Calculated properties

Crystal	Symmetry	Case	Theory	Remark	Result	measured
chalcopyrite ZnSnP2	I-42d, No. 122	+2.4% (100) biaxial strain, out-of-plane dimension fixed	PBEsol	-	calculated bandgap 0.49 eV	ZnSnP2 (chalcopyrite, I-42d): band gap = 1.45 eV (300 K, direct, undoped)
ScMnGe	P-62m	-	r2SCAN	-	magnetization M 0.00 μB per atom	-
PuFeC2	P4/nmm, No. 129	-	r2SCAN	-	unscreened Drude plasma energy 1.30 eV; lowest plasmon frequency 17.85 eV; solar absorptance at zero transmittance 47 %; luminous transmittance T_lum for a 10 nm thin film 24 %; average interband contribution to Im(ε) in the 800–2500 nm range 31	-
CuGaS2(110) on NbRuSb(110)	-	-	r2SCAN+rVV10 with HSE06 band edges	-	valence band offset ΔEv (positive if lower in the substrate) -0.600 eV; conduction band offset ΔEc (positive if lower in the substrate) 0.591 eV	-
hexagonal La2O3	P-3m1	Sr on La's site next to Sr on La's site	HSE06	the host may rearrange around Sr_La–Sr_La(+1); a lower state of Sr_La–Sr_La(+1) may be missing; the host may rearrange around Sr_La(+1)	association energy (energy released on pairing) for Sr_La[0] + Sr_La[+] ⇌ (Sr_La–Sr_La)[+] 1.51 eV	-
In2Te	P-3m1, No. 164	-	r2SCAN+rVV10	-	density 6.55 g cm⁻³; formation energy with respect to competing phases 145 meV atom⁻¹; cohesive energy 2.75 eV per atom; N(EF) 0.50 per eV per atom	In2Te (phase not stated): density = 6.47 g/cm³
Ca2V(PO4)(P2O7)	P21/c, No. 14	-	r2SCAN+U	-	average Bader charge of Ca 1.69 e; average Bader charge of V 2.05 e; average Bader charge of P 3.87 e; average Bader charge of O -1.55 e	-
CsIrS2	P-3m1	-	r2SCAN+D3(BJ)-ATM	-	static dielectric constant 10.8	-
InAs(001)/Ca5Au2 interface	-	-	r2SCAN with HSE06 band edges	this method failed its lab check	Schottky barrier Φn -0.74 eV; Schottky barrier Φp 0.99 eV	-
NaMgSbS3	P21/m, No. 11	-	r2SCAN+rVV10	-	hole effective mass along a direction 3° from [101] 0.44 m_0; mh* (∥ b) 0.71 m_0; hole effective mass along a direction 17° from [10−1] 2.9 m_0	-
LuCuSn	P63/mmc, No. 194	-	r2SCAN	-	optical absorption per unit volume of a small spherical particle in water between 400 and 700 nm 19 μm²/μm³; optical absorption per unit volume of a small spherical particle in water between 700 and 1350 nm 4.9 μm²/μm³	-
anatase TiO2	I41/amd, No. 141	shear strain of +3% between the [001] and [100] directions	HSE06	-	calculated Eg^dir 3.967 eV	unstrained TiO2 (anatase, I41/amd): smallest direct gap = 3.98 eV (experiment quoted from earlier work)